First-principles data

Formula  Space group  System  observed  Functional  Remark  Result
TiHoSi  No. 129  -  -  r²SCAN  -  unscreened Drude plasma energy 2.82 eV; lowest of the three principal unscreened plasma energies 1.80 eV; lowest plasmon energy ħω_pl 15.63 eV; solar absorptivity of the opaque material 51 %; luminous transmittance of a 10 nm thick film 24 %; energy width ΔE of the hyperbolic window 0.00 eV
PdNiLaAs$_2$  No. 129  -  -  r²SCAN  -  partial DOS of La 5d states at E$_F$ per eV and La atom 0.27; partial DOS of La 4f states at E$_F$ per eV and La atom 0.083; partial DOS of Ni 3d states at E$_F$ per eV and Ni atom 0.36; partial DOS of Pd 4d states at E$_F$ per eV and Pd atom 0.36; partial DOS of As 4s states at E$_F$ per eV and As atom 0.023; partial DOS of As 4p states at E$_F$ per eV and As atom 0.30
In$_2$MgSeS$_3$  No. 1  uniaxial [100] strain of +2.4%  -  r²SCAN  -  min. optical phonon freq. at Γ (imag. as negative) 78.15 cm-1; orientationally averaged electronic relative permittivity ε$_r$,∞ 5.063; directionally averaged long-wavelength refractive index 2.250
NiIrSn2  P-3m1  119Sn Mössbauer spectrum  -  r²SCAN  -  Sn IS vs. CaSnO$_3$ or SnO$_2$ 1.74 mm/s; quadrupolar splitting for Sn -0.67 mm/s; EFG tensor eigenvalue V$_{zz}$ for Sn 8.06 ×10²¹ V/m²; electric field gradient asymmetry η at the tin nucleus 0.00
enargite-type Cu$_3$PS$_4$  -  -  -  r²SCAN  -  modulus of rigidity (G) 39.1 GPa; Young modulus 102 GPa; Poisson's coefficient ν 0.31; ρ 4.24 g/cc; modulus of hydrostatic compression 87.5 GPa; A^U 0.25
Ag2In2Te3Se  C2  temperature: 900, bands: hse06, carriers: holes, doping: 19  -  strained cells' levels (r2SCAN, without spin-orbit coupling)  -  hole deformation potential Ξ$_h$ 2.7 eV
Hg3MoN4  Pmn21  -  -  TASK  -  calculated VBM–CBM gap 0.96 eV
CrB-type NiHf  -  -  -  r²SCAN  -  average Bader volume per Hf atom 14.3 Å^3; average Bader volume per Ni atom 17.7 Å^3
C$_{14}$H$_{19}$NO$_4$S  No. 4  -  -  r2SCAN+rVV10  -  effective mass of holes in the a direction 4.0 m0; hole effective mass along [010] 16 m0
Ni$_3$Sb  No. 139  -  Ni3Sb (Pmmn): volume 13.02 Å³/atom (diffraction)  r²SCAN  -  average volume per atom 12.6 Å^3/atom
SnCo$_6$Sc$_{12}$  No. 204  -  -  r²SCAN  -  EFG tensor eigenvalue V$_{zz}$ for Sc -2.08 ×10²¹ V/m²; electric field gradient asymmetry η at the scandium nucleus 0.41; unsigned quadrupole coupling constant (QCC) of Sc 11.0 MHz; maximum scandium nuclear quadrupole resonance (NQR) frequency 2.32 MHz; EFG tensor eigenvalue V$_{zz}$ for Co 6.32 ×10²¹ V/m²; electric field gradient asymmetry η at the cobalt nucleus 0.65
VInCuO$_5$  No. 14  -  -  r²SCAN  -  energy separation to the next valence band of the same spin 0.01 eV
Mg4TiPt5  P4/mmm  -  -  r²SCAN  -  real part of the dielectric function at 633 nm -9.4; imaginary part of the dielectric function at 633 nm 17
Al$_2$Mn$_4$Bi$_2$PbCaO$_{16}$  No. 6  -  -  r2SCAN+rVV10  -  ρ 6.35 g/cc; energy relative to competing phases 32 meV per atom; atomization energy per atom 5.21 eV atom⁻¹
TcTiHf$_2$  No. 225  -  -  PBEsol  -  formation energy -0.14 eV atom⁻¹
Ca$_2$Ba$_2$As$_2$O  No. 139  -  -  MS-PBEl  doubtful: it includes the strain energy of another functional's geometry  formation energy -1.74 eV atom⁻¹
CeRu4P12  Im-3  -  -  optB88-vdW  -  spin contribution to the Ce magnetic moment 0.00 μ_B
Ba5Ti2N6  P-1  -  -  r²SCAN  -  elastic constant C$_{44}$ 35.2 GPa; elastic constant C$_{55}$ 34.5 GPa; elastic constant C$_{66}$ 29.0 GPa; elastic constant C$_{14}$ 1.1 GPa; elastic constant C$_{15}$ 1.9 GPa; elastic constant C$_{16}$ -5.2 GPa
Sn$_2$Ti  No. 70  -  -  r2SCAN with the coupling to phonons  -  r2SCAN Sommerfeld coefficient 8.72 mJ/(mol K²)
B$_2$PSb  No. 160  -  -  DD-r2SCANH  -  calculated VBM–CBM gap 0.90 eV
VCr3Mn  Cmmm  -  -  r²SCAN  -  ρ 6.63 g/cc; energy relative to competing phases 13 meV per atom; atomization energy per atom 3.75 eV atom⁻¹; D(E$_F$) 0.19 per eV per atom
C2H10MgN8O4  P21/c  -  -  r2SCAN+rVV10  -  density-of-states mass of conduction electrons 10 m0; effective density of states in the conduction band at room temperature 8.1e+20 cm^-3; gap to the next-higher conduction band 0.00 eV; effective mass of holes 6.6 m0; valence-band density-of-states effective mass 12 m0; valence-band effective DOS at room temperature 1.1e+21 cm^-3
AlY$_6$S$_5$  No. 12  -  -  r²SCAN  -  unscreened Drude plasma energy 4.18 eV; lowest of the three principal unscreened plasma energies 4.03 eV; lowest plasmon energy ħω_pl 15.11 eV; −Re(ε)/Im(ε) at a wavelength of 633 nm 0.10; solar absorptivity of the opaque material 50 %; luminous transmittance of a 10 nm thick film 48 %
Fm$\bar{3}$m palladium(111)/P$\bar{1}$ In$_4$Sn$_3$O$_{12}$(001) junction  -  -  -  r2SCAN+rVV10  this method failed a lab check: work of separation  W$_{sep}$ 1.56 J m⁻²
VIn$_3$F$_6$  No. 58  -  -  r2SCAN+U  -  μ_0M_s 0.13 T
LiCa4B3N6  Im-3m  -  volume 12.86 Å³/atom (diffraction)  LDA  -  average volume per atom 12.0 Å^3/atom
TaMg$_2$LaN$_4$  No. 31  hole carriers  -  r2SCAN+SOC  -  Seebeck coefficient S at T = 900 K and doping concentration 1e+18 cm⁻³ 783 μV K⁻¹; Seebeck coefficient S at T = 900 K and doping concentration 1e+19 cm⁻³ 585 μV K⁻¹; Seebeck coefficient S at T = 900 K and doping concentration 1e+20 cm⁻³ 388 μV K⁻¹; Seebeck coefficient S at T = 900 K and doping concentration 1e+21 cm⁻³ 197 μV K⁻¹
RuNbSi  No. 187  (10$\bar{1}$0) in-plane biaxial strain of +2%  -  rev-vdW-DF2  -  min. optical phonon freq. at Γ (imag. as negative) 120.4 cm-1
cubic pyrochlore Y$_2$Ge$_2$O$_7$  -  nitrogen on the oxygen site, 48f position, fractional coordinates 0.42, 0.12, 0.12, synthesis conditions most favouring the defect  -  r2SCAN with HSE06 band edges  further charges may be stable  E$_f$(q = +1, E$_F$ = E$_{VBM}$) 1.63 eV; E$_f$(q = 0, E$_F$ = E$_{VBM}$) 2.96 eV; E$_f$(q = -1, E$_F$ = E$_{VBM}$) 5.34 eV
BaSnS2  P21/c  -  volume 28.57 Å³/atom (diffraction)  r²SCAN  -  average volume per atom 29.7 Å^3/atom
In$_4$Rh$_4$La$_3$  No. 71  -  -  r²SCAN  elastically unstable  elastic constant C$_{11}$ 117 GPa; elastic constant C$_{12}$ 90.9 GPa; elastic constant C$_{13}$ 78.5 GPa; elastic constant C$_{22}$ 126 GPa; elastic constant C$_{23}$ 66.5 GPa; elastic constant C$_{33}$ 135 GPa
PuHSe  No. 187  -  -  r²SCAN  -  Pu local moment 4.28 μ_B; Se local moment -0.08 μ_B